{"compound": "Na3TbCl6", "space_group": "R3", "method": "r²SCAN, for one domain at 0 K", "absolute value of the piezoelectric charge constant d_33 along the c axis [pC/N]": 1.5}
{"compound": "SnGeSSe", "system": "nanosheet, +2% uniaxial strain along a shortest lattice vector, other dimensions held", "method": "WC", "calculated electronic band gap [eV]": 1.1}
{"compound": "CaAl2Si2-type BaCd2As2", "measured": "band gap 0.73 eV (powder, photoluminescence)", "method": "MS2", "calculated electronic band gap [eV]": 0.6}
{"compound": "Cd2MnZnS4", "space_group": "Cm", "method": "HSEsol", "magnetization M [μB per atom]": 0.6}
{"compound": "zinc-blende InP", "space_group": "F-43m", "system": "+3.6% shear strain between [110] and [001]", "method": "GFN1-xTB (tight binding)", "lowest ω_opt(Γ) (< 0 if imaginary) [1/cm]": 329.1}
{"compound": "Na2CdSe2", "space_group": "Cc", "method": "r2SCAN", "calculated E_g^dir [eV]": 1.77}
{"compound": "ZnOsO4", "space_group": "P2/c", "method": "MACE-MPA-0 (machine-learned potential)", "lowest ω_opt(Γ) (< 0 if imaginary) [1/cm]": 94.57}
{"compound": "LiAsTe2", "space_group": "R-3m", "method": "r2SCAN", "high-frequency dielectric constant ε_∞ (r2SCAN)": 19.94}